DFT results

| Crystal | Symmetry | Case | Functional | Remark | Result | experiment |
|---|---|---|---|---|---|---|
| C12H14N2O4S | Pc | - | r²SCAN+rVV10 shifted to the HSE06 gap | - | direct-transition absorption onset at α = 1 × 10⁴ cm⁻¹ 3.95 eV; calculated absorption onset energy minus bandgap 0.17 eV; direct-transition absorption onset at α = 10 × 10⁴ cm⁻¹ 3.95 eV; coefficient of direct absorption for 589 nm light 0.00 per μm; ideal solar cell efficiency η (thickness L = 0.5 μm, direct absorption) 0.0 % | - |
| trigonal Cr2N | P-31m | - | r2SCAN | In frozen waves, with the same functional and other k-points, the mode nearest to the one at 238 cm⁻¹ lies at 228, so that frequency is doubtful | pressure coefficient of the highest-frequency mode 5.1 cm-1/GPa; mode gamma of the highest-energy phonon 1.49; lowest Grüneisen parameter among modes from 50 cm-1 upward 0.45; bulk modulus 178 GPa | bulk modulus = 275 GPa (powder, synchrotron X-ray diffraction in a diamond anvil cell) |
| hexagonal Mg(0001) grown on tetragonal TaP(001), fit 4 | - | - | r²SCAN+rVV10 | - | d_min (film–substrate) 2.79 angstrom; Φ(Mg) − Φ(TaP) -0.676 eV | - |
| cubic CdSe | F-43m | -3% isotropic strain within the (110) plane | r2SCAN | - | minimum optical phonon frequency ω_min at the Γ point (imaginary modes negative) 168.3 cm^-1 | - |
| monoclinic CaO4W | P2/c | - | r2SCAN | - | atomic volume 12.7 A^3/atom | CaO4W (I41/a): volume = 13.03 Å³/atom (diffraction) |
| tetragonal CuGaS4Sn | I-4 | - | r2SCAN | - | EFG tensor eigenvalue Vzz for Cu 1.38 ×10²¹ V/m²; EFG asymmetry (Cu) 0.00; modulus of the copper nuclear quadrupole coupling e²Qq/h 7.33 MHz; highest pure quadrupole resonance frequency of copper 3.66 MHz; EFG tensor eigenvalue Vzz for Ga 0.097 ×10²¹ V/m²; EFG asymmetry (Ga) 0.00 | - |
| monoclinic CsH8LaN4 | Cc | - | r²SCAN shifted to the HSE06 gap | - | refractive index in the long-wavelength limit 1.67; high-frequency relative permittivity 2.79; n at 589 nm 1.70; optical birefringence (λ → ∞) 0.033; birefringence Δn at 589 nm 0.041; νd 30 | - |
| NaCrSi2O6 | C2/c | - | r²SCAN+U | - | isochoric specific heat capacity (298 K) 0.718 J g⁻¹ K⁻¹ | - |